Calculated properties

Ru$_{3}$Zr$_{3}$Ge$_{2}$Si (space group P$\bar{6}$2m) was studied in r2SCAN, where its dip position in the reflection spectrum equals 520 nm and its reflectance at the dip minimum equals 50 %.
ZrSe$_{2}$(0001) with a CaO$_{2}$(001) overlayer was studied in r2SCAN+rVV10 with HSE06 band edges, where its hole barrier from the film into the substrate equals -0.55 eV and its electron barrier from the substrate into the film equals 3.71 eV.
C$_{4}$H$_{12}$F$_{6}$N$_{10}$Si (space group P$\bar{1}$) was studied in r2SCAN+SOC, where its r2SCAN E$_{g}$ w/ SOC equals 4.50 eV.
RhPb$_{2}$F$_{8}$ (space group P$\bar{1}$) was studied in r2SCAN, where its first-neighbor distance r(Rh–F) equals 1.88 Å and its first-neighbor distance r(Pb–F) equals 2.35 Å.
Within r2SCAN, Au$_{6}$BaGe$_{2}$ (space group P4/mmm) is found to have a magnitude of C$_{Q}$(Ge) of 34.7 MHz and a frequency of the uppermost Ge NQR line of 5.79 MHz.
Within PET-OMAD-S (machine-learned potential), chalcopyrite MgSiP$_{2}$ is found to have an atomic volume of 20.7 A^3/atom. Experiment gives MgSiP2 (I-42d) a volume of 20.65 Å³/atom (diffraction).
Within r2SCAN, Y$_{3}$GeC (space group Cmcm) is found to have a DOS at E$_{F}$ of 0.38 per eV per atom.
Within r2SCAN, Fe$_{2}$Y$_{3}$Ge$_{4}$ (space group C2/m) is found to have a plasma frequency ω$_{p}$ of 1.60 eV, a square root of the mean-square Fermi velocity of 2.03 ×10⁵ m/s, a product of resistivity and mean free path of 43.1 ×10⁻¹⁶ Ω m², a lowest Drude plasma frequency of 1.27 eV, a maximum plasma energy ħω_p of 1.88 eV and a product of resistivity and electron mean free path along the most favourable axis of 32.6 ×10⁻¹⁶ Ω m².
CoAsS (space group Pca2$_{1}$) was studied in r2SCAN, where its ΔE$_{hull}$ equals 6 meV atom⁻¹, its energy of cohesion equals 3.99 eV/atom and its calculated density equals 6.41 g/cm3. Experiment gives CoAsS (Pca21) a density of 6.3 g/cm³ (cobaltite).
ordered IrGe$_{0.25}$Si$_{0.75}$ (space group Pm) was studied in r2SCAN, where its atomic volume equals 14.5 A^3/atom.
Within r2SCAN, K$_{2}$PtC$_{4}$N$_{4}$Cl$_{2}$ (space group P2$_{1}$/c) is found to have a C$_{11}$ of 31.1 GPa, a C$_{12}$ of 10.5 GPa, a C$_{13}$ of 14.5 GPa, a C$_{22}$ of 17.7 GPa, a C$_{23}$ of 6.6 GPa and a C$_{33}$ of 26.9 GPa.
CrPbTeO$_{6}$ (space group C2) was studied in r2SCAN, where its magnetic moment per atom equals 0.00 μB per atom.
Within r2SCAN, RuNiHf$_{2}$Sb$_{2}$ (space group I$\bar{4}$2d) is found to have a magnitude of C$_{Q}$(Ni) of 0.656 MHz, a frequency of the uppermost Ni NQR line of 0.328 MHz, a ruthenium electric field gradient (V$_{zz}$) of 0.36 ×10²¹ V/m², a quadrupole asymmetry parameter for ruthenium of 0.00, a magnitude of C$_{Q}$(Ru) of 4.03 MHz and a frequency of the uppermost Ru NQR line of 1.21 MHz.
AuBa$_{2}$O$_{3}$ (space group Cmcm) was studied in r2SCAN, where its C$_{11}$ equals 208 GPa, its C$_{12}$ equals 62.6 GPa, its C$_{13}$ equals 57.4 GPa, its C$_{22}$ equals 97.9 GPa, its C$_{23}$ equals 50.7 GPa and its C$_{33}$ equals 97.4 GPa.
Within r2SCAN, AlAu$_{6}$AgSr$_{2}$ (space group C2/m) is found to have an electronic density of states N(E$_{F}$) with SO coupling of 0.34 per eV per atom.
CrGeTe$_{4}$ (space group Imma) was studied in r2SCAN+rVV10, where its worst-axis ρ$_{0λ}$ equals 33.4 ×10⁻¹⁶ Ω m² and its transport spin polarisation equals 16 %.
YPt$_{2}$ on a 6H-SiC(0001) substrate was studied in r2SCAN with HSE06 band edges (remark: this method failed its lab check), where its n-type Schottky barrier equals 1.36 eV and its p-type Schottky barrier equals 1.55 eV.
Within r2SCAN, InSr$_{2}$O$_{3}$F (space group P4/nmm) is found to have a rigidity modulus of 35.7 GPa, an E-modulus of 95.9 GPa, a Poisson's ratio σ of 0.34, a calculated density of 5.38 g/cm3, a K of 101 GPa and a universal anisotropy of 0.36.
Within r2SCAN, Y2CSe (space group R-3m) is found to have a ΔE$_{hull}$ of 0.0 meV atom⁻¹, an energy of cohesion of 6.01 eV/atom and a calculated density of 5.52 g/cm3.
The (011) surface of Na2CaP2O7 (space group P-1) (ending in Ca over 2 O, from the bulk band edges) was studied in r2SCAN, where its valence band maximum below the vacuum level equals 5.72 eV.
La3Au4Si4 (space group Immm) was studied in r2SCAN, where its imaginary part of the interband dielectric function at 0.5 eV equals 34, its imaginary part of the interband dielectric function at 0.75 eV equals 20, its imaginary part of the interband dielectric function at 1 eV equals 23, its imaginary part of the interband dielectric function at 1.25 eV equals 30, its imaginary part of the interband dielectric function at 1.5 eV equals 23 and its imaginary part of the interband dielectric function at 2 eV equals 22.
ScCo on an AlGaAs$_{2}$(110) substrate was studied in r2SCAN, where its specific interfacial energy equals -0.07 J/m2.
Within HSE06, BaMg$_{2}$As$_{2}$O$_{8}$ (space group R$\bar{3}$) is found to have a calculated lowest direct bandgap of 5.76 eV and a calculated band gap with SOC of 5.74 eV.
Within r2SCAN+SOC, BiAg$_{5}$Se$_{4}$ (space group Immm) is found to have a hole-band spin splitting of 0.00 meV, a valence-band linear Rashba/Dresselhaus spin-splitting coefficient of 0.00 eV Å, a CB spin splitting of 0.00 meV and a conduction-band spin-splitting constant α of 0.00 eV Å.
Within r2SCAN, Ni$_{2}$MnMg$_{3}$ (space group Fd$\bar{3}$m) is found to have a mean Bader charge on magnesium atoms of 1.41 e, a mean Bader charge on manganese atoms of -0.10 e and a mean Bader charge on nickel atoms of -2.06 e.
Within r2SCAN, YGaGe (space group Cc) is found to have a L* (CIELAB colour) of 76, an a* of 1, a CIELAB yellow-blue coordinate b* of 2 and a C* value in CIELAB color space of 2.
Within r2SCAN, the (021) surface of TaRhSr$_{4}$O$_{8}$ (space group Cmmm) (terminated by a half-occupied layer of Rh over O, from the bulk band edges) is found to have a surface electron affinity χ of 1.90 eV.
Within r2SCAN, La2PtAs2 (space group P63/mmc) is found to have an incompressibility of 91 GPa.
Within r2SCAN+rVV10, Bi$_{3}$Y$_{4}$P (space group Cmmm) is found to have a ΔH$_{f}$ of -1.27 eV/atom.
FeS (space group Cmme) (at 300 K) was studied in r2SCAN+rVV10, where its frequency at which the normalised accumulated lattice thermal conductivity for 100 nm crystallites reaches 50% equals 70 cm-1 and its frequency at which the normalised accumulated lattice thermal conductivity for 100 nm crystallites reaches 90% equals 166 cm-1.
TeO$_{2}$(101) with a PbS(100) overlayer was studied in r2SCAN+rVV10 with HSE06 band edges, where its hole barrier from the film into the substrate equals 2.79 eV.
CaTiO(PO4) (space group C2/c) was studied in r2SCAN+U, where its linear pressure coefficient of E$_{g}$ equals -5.6 meV/GPa, its calculated volume deformation potential of the band gap a$_{V}$ equals 0.62 eV, its calculated derivative of the smallest direct gap with respect to ln V equals 0.62 eV, its slope of ln(magnetic moment) vs. ln(volume) equals 0.07 and its K equals 111 GPa.